DFT results

Formula & Space group & Case & measured & Theory & C$_{V}$(298 K) from r2SCAN harmonic phonons [J/(mol K)] \\
\hline
CaSc2Te4 & P2/m & - & - & r²SCAN+rVV10, harmonic, at constant volume & 168.0 \\
lithium calcium germanate (Li2CaGeO4) & No. 121 & - & - & r²SCAN, harmonic, at constant volume & 145.6 \\
In$_{8}$Bi$_{7}$Sb & No. 216 & - & - & r²SCAN+rVV10, harmonic, at constant volume & 390 \\
TlPd$_{2}$Se$_{3}$ & No. 164 & element: Tl & - & r²SCAN+rVV10, harmonic, at constant volume & 142.8 \\
CaZrAs$_{2}$ & No. 166 & - & - & r²SCAN, harmonic, at constant volume & 94.4 \\
lead titanate (PbTiO3) & No. 148 & - & PbTiO3 (P4mm): heat capacity = 106 J/(mol K) (single crystal, 298 K, DSC over 298-1273 K) & r²SCAN+rVV10, harmonic, at constant volume & 98.5 \\
BaCu$_{2}$Te$_{2}$ & No. 62 & - & - & r²SCAN, harmonic, at constant volume & 122.0 \\
Zn3BeS4 & I-42m & - & - & r²SCAN, harmonic, at constant volume & 172.0 \\
LaCd$_{3}$As$_{3}$ & No. 63 & - & LaCd3As3 (hexagonal ScAl3C3-type, P63/mmc): heat capacity = 170 J/(mol K) (single crystal, 300 K, relaxation calorimetry) & r²SCAN, harmonic, at constant volume & 168.7 \\
zirconium molybdate (ZrMo2O8) & No. 12 & - & ZrMo2O8 (cubic, Pa-3): heat capacity = 210.06 J/(mol K) (298.15 K) & r²SCAN+rVV10, harmonic, at constant volume & 204 \\
Mn$_{5}$Al & No. 164 & - & - & r²SCAN, harmonic, at constant volume & 139.8 \\
Ir$_{2}$GaAl & No. 123 & - & - & r²SCAN, harmonic, at constant volume & 92.4 \\